Calculated properties

Bi4 Cr1 Te7 (C2/m), +1.6% biaxial strain in the (010) plane, other dimensions held by hybrid DFT (HSE06) -> largest on-site spin moment 3.792 μB
Ir1 Pt5 W2 (Amm2) by TASK -> theoretical Eg 0.00 eV
C16H10FNOS (P-1) by r2SCAN+rVV10 -> energy above the ground-state hull 300 meV per atom, cohesive energy Ec 5.32 eV per atom, mass per unit volume 1.45 g/cm³
La4 Mg1 (I4/m) by linear response in PBEsol -> λep 1.30
Cd1 Cl12 Cs4 Sb2 (R-3m) by r2SCAN+rVV10 -> elastic constant C11 28.4 GPa, elastic constant C12 11.6 GPa, elastic constant C13 13.0 GPa, elastic constant C33 36.3 GPa, elastic constant C44 10.1 GPa, elastic constant C14 0.0 GPa
amorphous Si2N2O, As on Si's site, mean over sites by hybrid DFT (HSE06) (remark: this method failed its lab check in oxides; a learned potential made the glass) -> U_eff = E(q+1) + E(q−1) − 2E(q) at q = 0 -0.23 eV
C9H5ClN2O2 (P-1) by r2SCAN+rVV10 shifted to the HSE06 gap -> long-wavelength refractive index 1.90, optical permittivity ε_opt 3.60, refractive index at a wavelength of 589 nm 1.99, optical anisotropy Δn in the long-wavelength limit 0.632, 589 nm birefringence 0.784, constringence 11
Sn9 Sr1 Y2 (P4/mmm) by DFT (r2SCAN) -> electric field gradient (EFG) Vzz at strontium nuclei 1.37 ×10²¹ V/m², asymmetry parameter η of the Sr EFG tensor 0.00, abs(CQ) for Sr 10.1 MHz, highest-frequency Sr NQR line 1.68 MHz, electric field gradient (EFG) Vzz at yttrium nuclei -1.14 ×10²¹ V/m², asymmetry parameter η of the Y EFG tensor 0.00
Rh1 Sc3 Zr1 (C2/m) by DFT (r2SCAN) -> electron population outside the atomic regions per formula unit 0.08
Co2 Ti3 Zn1 (P4/mmm) by DFT (r2SCAN) (remark: metallic, and in good metals electrons carry most of the heat) -> B/G 1.87, compressional wave velocity 6.22 km s⁻¹, vt 3.48 km s⁻¹, mean sound speed 3.87 km s⁻¹, θ_Debye 478 K, minimum lattice contribution to the thermal conductivity 1.3 W m-1 K-1
Bi2 Cl8 Hg3 S2 (C2/m), on the r2SCAN+rVV10 structure by LC-ωPBE -> theoretical Eg (direct) 9.03 eV; vs experiment: band gap 3.26 eV (optical measurement)
Al1 In1 Mg1 Se4 (Imma) by AK13 -> harmonic average of the effective mass of holes over crystal directions 0.917 m_0